Task: estimate the r²SCAN+rVV10 shifted to the HSE06 gap result for hexagonal Rb$_{4}$K$_{2}$BiAs (P-6m2).
Answer: computed absorption edge offset above E$_{g}$ 0.25 eV, photon energy at which the direct absorption coefficient reaches 10 μm⁻¹ 1.76 eV, direct-transition absorption coefficient α(589 nm) 29 per μm and limiting efficiency of a 0.5-micrometre-thick solar cell based on the direct absorption spectrum 10.2 %

Task: estimate the r²SCAN+rVV10 shifted to the HSE06 gap result for C24H32N2O4 (P-1).
Answer: principal index of refraction at λ = 589 nm with vibration direction 32° from c 1.54, principal refractive index at 589 nm (axis close to the bc-plane normal) 1.87 and n(589 nm) at 33° from the b axis 1.98

Task: estimate the r²SCAN+rVV10 result for triclinic (XeF$_{2}$)(N$_{2}$O$_{4}$) (P-1).
Answer: hull distance 106 meV per atom, E$_{coh}$ 2.91 eV atom⁻¹, ρ$_{calc}$ 3.18 g/cm³ and heat of formation with spin-orbit effects included -0.393 eV atom⁻¹

Q: What does PBEsol+DMFT give for rhombohedral MgFeSn$_{2}$O$_{6}$ (R3)?
A: The maximum PM-phase persistent d-shell moment is 3.863 Bohr magnetons and the max. instantaneous d moment is 3.882 Bohr magnetons.

Q: What does DFT-LDA give for cubic Cs$_{2}$ZnGeCl$_{6}$ (Fm-3m)?
A: The m$_{e}$* is 0.29 m0.

Q: What does DFT (r2SCAN) give for La2Pd2O7 (Fd-3m)?
A: The G is 77.7 GPa, the Young's modulus of elasticity is 203 GPa, the Poisson ratio (ν) is 0.31, the ρ$_{calc}$ is 6.90 g/cm³, the incompressibility K is 178 GPa and the universal anisotropy index A^U is 0.20.

Task: estimate the r²SCAN+rVV10 result for monoclinic In$_{5}$Te (Cm).
Answer: ρ$_{calc}$ 6.88 g/cm³, E$_{compound}$ − E$_{competing}$ phases 65 meV per atom, E$_{coh}$ 2.70 eV atom⁻¹ and DOS(E$_{F}$) 0.40 per eV per atom

Q: What does DFT (r2SCAN) give for hexagonal ScRhGe (P-62m)?
A: The bare Drude plasma energy is 4.07 eV, the minimum unscreened plasma energy over polarizations is 1.55 eV, the lowest volume plasmon energy E$_{p}$ is 7.51 eV, the solar absorptance α$_{s}$ (opaque) is 45 %, the daylight transmission at 10 nm thickness is 30 % and the spectral width of the indefinite-permittivity range is 0.50 eV.

Task: estimate the SCAN+rVV10 result for rhombohedral SrZnSSe (R3m).
Answer: reciprocal of the direction-averaged inverse hole effective mass 0.493 m0

Task: estimate the DFT (r2SCAN) result for the (100) surface plane of triclinic K$_{2}$Zn(NH$_{2}$)$_{4}$ (P-1) (terminated by 3 H (out of 4 H) over a half-occupied layer of N, N, H (out of 4 H) and Zn).
Answer: offset of occupied surface levels above the VB edge 0.20 eV and mean of the two principal surface stresses (tension positive) 0.1 N/m

Q: What does r²SCAN+rVV10 shifted to the HSE06 gap give for SbI5Cl6 (P-1)?
A: The principal index of refraction at λ = 589 nm with vibration direction 27° from c is 1.92, the n(589 nm) at 37° from the b axis is 2.53 and the index of refraction at 30° to the a-axis for a wavelength of 589 nm is 2.86.

Task: estimate the r²SCAN+rVV10 result for AuSeO3 (P-1).
Answer: hole mass along an axis tilted 5° from [110] 0.39 m0, hole mass along an axis tilted 16° from [1−10] 1.4 m0 and hole mass 4° off the ab-plane normal 17 m0

Q: What does DFT (r2SCAN) give for tetragonal ScCo$_{2}$B$_{2}$ (I4/mmm)?
A: The Fermi-level density of states is 0.36 per eV per atom.

Task: estimate the DFT (r2SCAN) result for orthorhombic Zr$_{3}$Pd$_{4}$Ga$_{4}$ (Immm).
Answer: computed bandgap energy 0.00 eV

Q: What does DFT (r2SCAN) give for rhombohedral KDyS$_{2}$ (R-3m)?
A: The ρ$_{calc}$ is 4.28 g/cm³ and the E$_{compound}$ − E$_{competing}$ phases is -209 meV per atom.

Q: What does r²SCAN and r²SCAN+rVV10 give for triclinic C$_{9}$H$_{7}$BrCuN$_{3}$O$_{2}$ (P-1)?
A: The max. polar LO freq. is 3249 cm⁻¹.

Task: estimate the r²SCAN+rVV10 result for monoclinic MnAsTe$_{4}$ (P2/m).
Answer: occupation n_5s per Te atom 1.9, band center ε_5s − E$_{F}$ of occupied Te states -11.05 eV, occupation n_5p per Te atom 4.2 and band center ε_5p − E$_{F}$ of occupied Te states -2.67 eV

Task: estimate the r²SCAN+SOC result for tetragonal RbInS$_{2}$ (I4/mcm).
Answer: magnitude of the valence-band spin splitting 0.00 meV, coefficient α of the SOC-induced valence-band spin splitting 0.00 eV Å, magnitude of the conduction-band spin splitting 0.00 meV and linear spin-splitting coefficient of the conduction band 0.00 eV Å

Q: What does r²SCAN with HSE06 band edges give for a vacancy on the Tm sublattice in monoclinic RbTmP$_{4}$O$_{12}$ (P2$_{1}$/c) (defect formation energy minimized over growth conditions) (remark: further charges may be stable)?
A: The formation energy with the Fermi level at midgap is 2.02 eV.

Q: What does DFT (r2SCAN) give for rhombohedral Mg$_{3}$TeO$_{6}$ (R-3)?
A: The VB1–VB2 splitting is 0.12 eV.

Q: What does DFT (PBEsol) give for BaSrGeO4 (P212121)?
A: The G is 41 GPa and the Young's modulus of elasticity is 105 GPa.

Q: What does DFT (r2SCAN) give for tetragonal YNbFe$_{2}$ (P4/mmm)?
A: The Drude plasma frequency is 2.09 eV, the RMS Fermi velocity is 1.88 ×10⁵ m/s, the ρλ is 23.4 ×10⁻¹⁶ Ω m², the ħω_p,min is 1.92 eV, the plasma frequency along the direction where it is highest is 2.18 eV and the ρ$_{0λ}$ along the best axis is 21.4 ×10⁻¹⁶ Ω m².

Task: estimate the PET-OMat-S (machine-learned potential) result for cubic YbPb$_{3}$ (Pm-3m).
Answer: volume 29.1 Å³/atom
In the lab, it shows a volume of 28.82 Å³/atom (diffraction).

Task: estimate the DFT (r2SCAN) result for CaCu6Sn2 (P4/mmm).
Answer: spectral reflectance R(λ) at 450 nm 54 %, spectral reflectance R(λ) at 550 nm 60 %, spectral reflectance R(λ) at 633 nm 62 % and spectral reflectance R(λ) at 650 nm 63 %